{"compound": "Ba2AuAs2", "space_group": "C2/m", "method": "r2SCAN+rVV10", "R at λ = 450 nm [%]": 41, "R at λ = 550 nm [%]": 39, "R at λ = 633 nm [%]": 40, "R at λ = 650 nm [%]": 40}
{"compound": "BaMg2Au3", "space_group": "Cmcm", "method": "r2SCAN", "real permittivity ε′ at 633 nm": -9.5, "imaginary relative permittivity (2nk) at 633 nm": 14}
{"compound": "Ce3Al", "space_group": "P63/mmc", "experiment": "volume 29.27 Å³/atom (diffraction)", "method": "BEEF-vdW", "average volume per atom [A^3/atom]": 27}
{"compound": "BaMo6S8", "space_group": "R-3", "method": "r2SCAN", "C_abs/V of a small sphere in water (400–700 nm) [μm²/μm³]": 6.3, "C_abs/V of a small sphere in water (700–1350 nm) [μm²/μm³]": 1.4}
{"compound": "MgMn3CrO8", "space_group": "Cm", "method": "r2SCAN+U and HSE06", "single-crystal elastic constant C44 [GPa]": 50.0, "single-crystal elastic constant C55 [GPa]": 52.6, "single-crystal elastic constant C66 [GPa]": 74.1, "single-crystal elastic constant C15 [GPa]": -5.2, "single-crystal elastic constant C25 [GPa]": 11.9, "single-crystal elastic constant C35 [GPa]": -5.4}
{"compound": "3C-SiC (110) with a TiPt3 overlayer", "method": "r2SCAN with HSE06 band edges", "remark": "this method failed its lab check", "barrier height Φ_Bn [eV]": 0.54, "barrier height Φ_Bp [eV]": 1.68}
{"compound": "Na2ZnSn2S6", "space_group": "Fdd2", "experiment": "a = 12.951, b = 23.58, c = 7.285 Å (293 K, diffraction, on the paper's own axes)", "method": "rVV10", "a [Å]": 13.138, "unit cell dimension b [Å]": 23.758, "c [Å]": 7.256}
{"compound": "Rb2ZnP2Se6", "space_group": "P-1", "method": "r2SCAN+rVV10", "effective electron mass at 27° to the b* axis [m_0]": 0.49, "electron effective mass in a direction tilted 17 degrees from the c axis [m_0]": 1.2, "electron mass in a direction 11° away from the perpendicular to the b–c plane [m_0]": 2.3}